Simulation summary

r2SCAN meta-GGA gives MgTa2Co2 (No. 127) a mean atoms-in-molecules (AIM) basin volume for Mg of 5.7 Å³, a mean atoms-in-molecules (AIM) basin volume for Ta of 17.6 Å³ and a mean atoms-in-molecules (AIM) basin volume for Co of 17.2 Å³.
r2SCAN+U+rVV10 shifted to the HSE06 gap predicts that C7H13FeNO9 (No. 2) has a refractive index extrapolated to infinite wavelength of 1.76, a high-frequency relative permittivity of 3.09, a refractive index at a wavelength of 589 nm of 1.82, a birefringence in the long-wavelength limit of 0.381, a 589 nm birefringence of 0.767 and a direct absorption onset at α = 1 μm⁻¹ of 1.91 eV.
r2SCAN meta-GGA predicts that α-lithamide has a ∂E_g/∂p of 135 meV/GPa, a computed volume deformation potential of the band gap a_V of -3.85 eV, a computed dE_g^dir/d ln V of -4.21 eV and a bulk modulus (K) of 28.5 GPa.
r2SCAN meta-GGA gives ScNb3C4 (No. 65) a plasma energy of 5.13 eV, an rms Fermi velocity ⟨v_F²⟩^(1/2) of 6.33 ×10⁵ m/s, a resistivity–mean free path product (ρλ) of 12.4 ×10⁻¹⁶ Ω m², a smallest intraband plasma frequency of 4.84 eV, a Drude plasma energy (maximum over directions) of 5.27 eV and a ρλ along the most favorable axis of 11.4 ×10⁻¹⁶ Ω m².
r2SCAN meta-GGA predicts that LiBeN2H5F4 (lithium hydrazinium tetrafluoroberyllate) (No. 33) has a mean atoms-in-molecules (AIM) basin volume for Li of 3.0 Å³, a mean atoms-in-molecules (AIM) basin volume for Be of 1.3 Å³, a mean atoms-in-molecules (AIM) basin volume for N of 13.4 Å³, a mean atoms-in-molecules (AIM) basin volume for H of 2.6 Å³ and a mean atoms-in-molecules (AIM) basin volume for F of 16.1 Å³.
revPBE+D3 gives jeppeite (potassium hexatitanate) a formation enthalpy of -2.85 eV/atom.
r2SCAN+rVV10 gives SrAt2 (P-3m1) a computed electronic band gap of a single layer of 4.21 eV, a computed minimum direct band gap of the monolayer of 4.23 eV and a computed monolayer band gap with spin-orbit coupling of 3.32 eV.
r2SCAN with HSE06 band edges predicts that Te-site Cr in SrGeTeO6 (No. 149) (remark: further charges may be stable) has a transition level ε(2+/1+) measured down from the CBM of 4.66 eV, a transition level ε(1+/0) measured from the VBM of 1.08 eV, a transition level ε(1+/0) measured down from the CBM of 4.05 eV, a transition level ε(0/1−) measured from the VBM of 2.60 eV and a transition level ε(0/1−) measured down from the CBM of 2.53 eV.
r2SCAN meta-GGA predicts that Fe2Ni3Ir5 (No. 12) has a shear modulus μ of 135 GPa, an E of 348 GPa, a Poisson's ratio of 0.29, a crystal density of 16.2 g cm⁻³, a bulk modulus (K) of 272 GPa and an elastic anisotropy index Aᵁ of 0.56.
r2SCAN meta-GGA predicts that Sc2Mn3Ni (C2/m) has a mean atoms-in-molecules (AIM) basin volume for Sc of 11.9 Å³, a mean atoms-in-molecules (AIM) basin volume for Mn of 17.6 Å³ and a mean atoms-in-molecules (AIM) basin volume for Ni of 19.2 Å³.
r2SCAN+rVV10 shifted to the HSE06 gap predicts that C11H10ClN3O (No. 2) has a direct absorption onset at α = 1 μm⁻¹ of 4.38 eV, a computed offset of the absorption onset above the band gap of 0.01 eV, a direct absorption onset at α = 10 μm⁻¹ of 4.41 eV, an α_direct at λ = 589 nm of 0.00 per μm and an ideal solar conversion efficiency of a 0.5 micron thick PV cell without phonon-assisted absorption of 0.0 %.
MEAM (force field) gives MoPt2-type VPt2 (No. 71) ((001) in-plane biaxial strain of +2%) a cell volume per atom of 14.7 Å³ per atom. When unstrained VPt2 (Immm) is measured, the volume is 14.39 Å³/atom (diffraction).
r2SCAN meta-GGA predicts that Ba4Pd3 (I-43d) has an absolute value of eQV_zz/h at the palladium nucleus of 76.1 MHz and a highest NQR transition frequency for Pd of 22.8 MHz.
strained cells' levels (r2SCAN, without spin-orbit coupling) predicts that CaIn2N2 (No. 166) has a valence-band deformation potential of 3.3 eV.
r2SCAN meta-GGA gives CuGaC4N4 (P-43m) (+0.75% uniaxial strain along [111]) a frequency of the lowest Γ-point optical mode (negative values denote imaginary frequencies) of 62.57 cm⁻¹, an ε_∞ (isotropic average) of 2.783, a directionally averaged long-wavelength refractive index of 1.668 and a linear birefringence (e-ray index minus o-ray index) of 0.007.
mBEEF gives Si-site Mg in CuSiO3 (copper(II) metasilicate) (No. 51) (25% Mg-doped) (remark: not the ground state) a total spin magnetic moment of the cell of 2 μ_B and a largest atomic spin magnetic moment of 0.402 μ_B.